Simulation summary

LaPd₄CuZn₂ [R-3m] by r2SCAN -> interband contribution to ε_2 at 0.5 eV 91, interband contribution to ε_2 at 0.75 eV 72, interband contribution to ε_2 at 1 eV 42, interband contribution to ε_2 at 1.25 eV 24, interband contribution to ε_2 at 1.5 eV 23, interband contribution to ε_2 at 2 eV 14
InGaZnO₄ [P2/m], Mg_Zn-W_In, ordered mixed crystal by PBE0 -> pair binding energy (Mg_Zn× + W_In•• -> (Mg_Zn–W_In)••, isolated defects minus complex) 0.02 eV, pair binding energy (Mg_Zn× + W_In• -> (Mg_Zn–W_In)•, isolated defects minus complex) 0.01 eV
Tl₂PtF₅ [Immm] by r2SCAN -> ΔE to next VB (same spin) 0.83 eV
F-43m InSb(110) with a P4/nmm ThOS(001) overlayer by r²SCAN+rVV10 -> work of interfacial separation 0.26 J m-2, shortest distance across the interface 3.45 Å, interface dipole 0.31 eV
Sc₂ZrO₅(011) [Cmcm] by r2SCAN -> surface energy per unit area 1.12 J m-2
IrBiSe [P213], -0.8% uniaxial strain along [111] by WC -> calculated direct gap E_g,dir 1.025 eV
AlTi₄N₃ MAX phase by r2SCAN -> median phonon energy weighted by contribution to the resistivity at 77 K 27 meV
La₃BeAlS₇ [P6₃], point defect Be_Al, under the most favorable growth conditions for the defect by r²SCAN with HSE06 band edges -> ΔE_f(q = +1) with the Fermi energy at the VBM 1.32 eV, ΔE_f(q = 0) with the Fermi energy at the VBM 1.45 eV, ΔE_f(q = -1) with the Fermi energy at the VBM 1.69 eV
SrAuO₂ [C2/m], temperature: 300, carriers: electrons, doping: 19 by r2SCAN -> electron mobility μ_e at room temperature along the second-highest-mobility axis (AMSET) 17 cm²/(V s), polar optical phonon (POP) fraction of intrinsic electron scattering at room temperature 100 %, intrinsic electron–polar-phonon scattering rate at room temperature 128.9 per ps, AMSET-calculated mobility at room temperature for an electron concentration of 10¹⁹ cm⁻³ 36 cm²/(V s), n-type electrical conductivity from AMSET at a carrier density of 10¹⁹ cm⁻³ and T = 300 K 57 S/cm, maximum n-type power factor along the best axis at room temperature (AMSET) 18.7 μW/(cm K²)
CsK2CrF6 [P21/c] by r²SCAN+U -> b-axis electron effective mass 12 mₑ, m_e*[100] 22 mₑ
CaIn₂SnO₆ [R3], (10-10) plane strained biaxially by -0.75% by r2SCAN -> lowest optical phonon frequency at Γ (imaginary shown as negative) 136.5 cm-1, one-third of the trace of the high-frequency dielectric tensor 4.047, orientationally averaged refractive index in the long-wavelength limit 2.012
Sr₂CuO₂Br [R-3m] by r2SCAN -> V/N 22.4 Å^3/atom; vs experimental value: volume 22.21 Å³/atom (diffraction)
TiNiPd2 [P4/mmm] by PET-OMat-S (machine-learned potential) -> maximum zone-centre vibrational frequency of the computational cell 249.0 cm-1, mixing energy relative to TiNi₃ and TiPd₃ in the Pm-3m structure 33.02 meV/atom
CeNi(BO₃)₂ [R-3] by r²SCAN+U -> ΔE to next VB (same spin) 0.01 eV
Mn₃Sn(PO₄)₄ [Pm] by r²SCAN+U -> density 3.84 g/cm^3, formation energy with respect to competing phases 30 meV/atom
Sr₆YRh(BO₃)₆ [R-3], point defect Li_Sr by r²SCAN with HSE06 band edges (remark: further charges may be stable) -> unpaired-electron count n_unp at a net charge of 0 1, unpaired-electron count n_unp at a net charge of -1 0.00
Ba₂SrFeO₆ [Fm-3m] by MS-PBEl -> V/N 15.3 Å^3/atom
Cs3AlO3 [P21/c] by r2SCAN -> maximum polar-mode LO frequency ω_LO 781 cm-1
ZrTaN [P4/nmm] by r2SCAN -> bulk elastic modulus 225 GPa
BaNi₂Rh [Pmmn] by r2SCAN -> ρλ figure of merit along the worst transport axis 162 ×10⁻¹⁶ Ω m²
TiVMoAl [F-43m] by r2SCAN -> interband contribution to ε_2 at 0.5 eV 38, interband contribution to ε_2 at 0.75 eV 61, interband contribution to ε_2 at 1 eV 49, interband contribution to ε_2 at 1.25 eV 41, interband contribution to ε_2 at 1.5 eV 38, interband contribution to ε_2 at 2 eV 24
SrCr2O4 [P21/m] by r²SCAN+U -> EFG V_zz (Sr) -4.31 ×10²¹ V/m², EFG asymmetry (Sr) 0.48, Sr NQCC (absolute value) 31.8 MHz, maximum strontium nuclear quadrupole resonance (NQR) frequency 5.20 MHz
Cu2CdGeSe2S2 [Fmm2] by r²SCAN + SOC (remark: The undoped crystal's own electrons and holes change the coefficient by 10 μV/K or more up to 10¹⁸ per cm³ at 600 K and up to 10¹⁹ at 900 K, and the second set's often at heavier doping and lower temperature too. Those values, of which some even have their sign reversed, hang on the gap, and on giving electrons and holes the same relaxation time. r2SCAN usually makes a gap too narrow. HSE06 gives these bands a gap of 1.19 eV) -> intrinsic electrical conductivity in the c direction divided by the relaxation time at room temperature 0.00020 ×10¹⁸ per Ω m s, intrinsic electrical conductivity in the c direction divided by the relaxation time at 600 K 0.058 ×10¹⁸ per Ω m s, intrinsic electrical conductivity in the c direction divided by the relaxation time at 900 K 0.47 ×10¹⁸ per Ω m s
Th3Ga2 [P4/mbm] by r2SCAN -> saturation magnetization 0.11 T, Fermi-level spin polarization 5 %